Lattice constant a: calculated and measured

tetragonal ReO2: calculated: GGA-PBEsol 4.906 Å | experiment: 4.798 Å (X-ray and neutron powder diffraction)
U2IrC2 (I4/mmm): calculated: GGA-PBEsol 3.438 Å | experiment: 3.48 Å (diffraction)
SrZn2Ge2 (I4/mmm): calculated: r²SCAN 4.386 Å; GGA-PBEsol 4.353 Å | experiment: 4.391 Å (powder XRD); 4.37 Å
PdSe (P42/mbc): calculated: HSE 11.63 Å; r²SCAN 11.69 Å; DFT-LDA 11.47 Å; GGA-PBE 11.77 Å; PBE0 11.63 Å; AM05 11.57 Å; RPBE 11.88 Å; GGA-PBEsol 11.57 Å | experiment: 11.565 Å (153 K, diffraction); 11.565 Å
Hf3PbC2 (P63/mmc): calculated: r²SCAN 3.341 Å | experiment: 3.336 Å (polycrystal, Rietveld refinement)
B1 PrAs: calculated: GGA-PBEsol 6.002 Å; GGA-PBE 6.086 Å; HSE 6.079 Å; DFT-LDA 5.956 Å; MS2 6.032 Å; vdW-DF-cx 6.017 Å; SCAN 6.078 Å; r²SCAN 6.09 Å | experiment: 6.01 Å (NaCl type, 298 K); 5.997 Å (NaCl type)
Li4RhH4 (I4/m): calculated: GGA-PBEsol 6.231 Å | experiment: 6.338 Å (diffraction); 6.36 Å (single crystal, single-crystal X-ray precession photographs)
τ-boride Zr2Ni21B6: calculated: GGA-PBE 10.58 Å | experiment: 10.628 Å (diffraction)
Ti5Ga3 (I4/mcm): calculated: r²SCAN 10.23 Å | experiment: 10.218 Å (D8_m (W5Si3 type))
Gd3Mn2C6 (P63/m): calculated: PBE+U 8.16 Å | experiment: 8.15 Å (single crystal, single-crystal X-ray diffraction)
LiAlGe (F-43m): calculated: r²SCAN 5.961 Å; GGA-PBEsol 5.956 Å | experiment: 5.977 Å (MgAgAs type); 5.978 Å (293 K, diffraction); 5.98 Å (cubic, X-ray diffraction)
HgTlN3O6 (R3): calculated: HSE 7.838 Å | experiment: 7.73 Å (powder X-ray diffraction)